With r2SCAN, we obtain for Ti3Pd12Hg [P4/mmm] a net magnetic moment of 0.00 μB per atom.
With r²SCAN+rVV10, we obtain for Rb3TlNp3S8 [R-3m] a cohesive energy of 4.53 eV/atom and a density of 5.35 g/cm³.
Calculations on SrRh3Si2 [P6/mmm] with r2SCAN (remark: metallic, and in good metals electrons carry most of the heat) yield a bulk over shear modulus of 1.81, a longitudinal sound speed of 6.05 km/s, a transverse sound speed of 3.41 km/s, a mean sound speed of 3.80 km/s, a Debye temperature of 443 K and a minimum lattice thermal conductivity of 1.1 W/(m K).
Calculations on Zr5Co2Bi [I4/mcm] with r2SCAN yield a volume of 20.6 Å³ per atom.
With r²SCAN+rVV10, we obtain for amorphous Sn37In27Si22Ga14 oxide (remark: a learned potential made the glass) a harmonic heat capacity (500 K) of 0.507 J/(g K) and a harmonic heat capacity (600 K) of 0.527 J/(g K).
Calculations on N on O's site in cristobalite-type BPO4 [I-4] with r²SCAN with HSE06 band edges yield a zero phonon line (electron capture at charge 0) of 5.58 eV, a relaxation energy (electron capture at charge 0) of 1.33 eV, a mean phonon energy (electron capture at charge 0) of 120 meV, a lower bound on the Huang Rhys factor (electron capture at charge 0) of 11.1, a classical barrier to nonradiative capture (electron capture at charge 0) of 3.39 eV and an emission peak if radiative (electron capture at charge 0) of 4.25 eV.
With r2SCAN, we obtain for Sr8ZnMn3Ge8O4S24 [I-4] (remark: the magnetic order is undecided) a net magnetic moment of 0.10 μB per atom.
Calculations on positive charge carriers (holes) in InMo3Se3 [P6_3/m] with HSE06 + spin-orbit coupling yield a highest power factor over relaxation time (600 K) of 0.52 ×10¹⁰ W/(m K² s) and a highest power factor over relaxation time (900 K) of 0.053 ×10¹⁰ W/(m K² s).
With r2SCAN, we obtain for TiPd4Cu [C2/m] a mean Bader basin volume (Ti) of 9.3 Å³, a mean Bader basin volume (Pd) of 16.4 Å³ and a mean Bader basin volume (Cu) of 11.6 Å³.
Calculations on Si on Ga's site in α-quartz-type GaAsO4 [P3121] (in the growth that favours it most) with r²SCAN with HSE06 band edges yield a formation energy with Fermi level in mid gap of -0.07 eV.
Calculations on the (001) surface of NbVP [Pnma] (ending in Nb over P) with r2SCAN yield a tensile surface stress averaged over directions of 1.9 N/m.
With HSE06, we obtain for CsGaS3 [P2_1/c] a computed widest gap near the Fermi level of 3.638 eV and a computed gap between filled and empty levels of 3.638 eV. As measured, it has a band gap of 2.78 eV (powder, optical absorption edge).
With r2SCAN, we obtain for CsCuZrS3 [Cmcm] a computed band gap of 0.87 eV. In the lab, it shows a band gap of 1.42 eV (diffuse reflectance).
Calculations on Sr10(PO4)6S [P-3] with r2SCAN yield a highest phonon frequency of 1112 cm-1, a highest longitudinal phonon frequency at gamma of 1112 cm-1, a mean phonon frequency of 413 cm-1, a Debye temperature of the mean phonon frequency of 793 K, a widest phonon gap of 343 cm-1 and a zero point energy of 76.9 meV/atom.
With r2SCAN, we obtain for Sc3HfC2Se2 [P3m1] a computed band gap with spin-orbit coupling of 0.00 eV.
With r2SCAN, we obtain for Ca2Mg12Pd7 [P-6] a nearest neighbours (Mg–Pd) of 2.61 Å and a nearest neighbours (Ca–Pd) of 3.23 Å.
With r2SCAN, we obtain for K2Li2PuS4 [C2/m] an energy above hull of 3 meV/atom, a cohesive energy of 3.87 eV/atom, a density of 3.69 g/cm³ and a formation energy with spin-orbit coupling of -1.672 eV/atom.
With r2SCAN, we obtain for La4N3S [R-3m] a plasma frequency of 2.86 eV, a rms Fermi velocity of 5.77 ×10⁵ m/s, a resistivity times mean free path of 36.2 ×10⁻¹⁶ Ω m², a lowest plasma frequency of 0.97 eV, a highest plasma frequency of 3.43 eV and a resistivity times mean free path along best axis of 25.6 ×10⁻¹⁶ Ω m².
With optPBE-vdW, we obtain for In2TeSe [P-6m2] a lowest optical phonon at the zone centre (negative if imaginary) of 10.96 cm⁻¹.
Calculations on (H3O)HSO4 [P21/c] with r²SCAN+rVV10 yield a volume of 9.2 Å³ per atom. Experimentally, it has a volume of 9.63 Å³/atom (160 K, diffraction).
Calculations on Ta2Se in contact with InGaP2(001) with r²SCAN with HSE06 band edges (remark: this method failed its lab check) yield an electron barrier of 0.56 eV and a hole barrier of 1.17 eV.
Calculations on K2TiPoS2 [Cmcm] with r²SCAN + spin-orbit coupling yield a valence spin splitting of 0.00 meV, a valence spin splitting coefficient α of 0.00 eV Å, a conduction spin splitting of 0.00 meV and a conduction spin splitting coefficient α of 0.00 eV Å.
With r2SCAN, we obtain for CaLaN3 [I4_1md] a volume of 15.1 Å³ per atom.
With optB88-vdW, we obtain for Zr3Se2Te4 [P-3m1] a density of states within about 0.2 eV of the Fermi level of 0.295 states/eV per atom.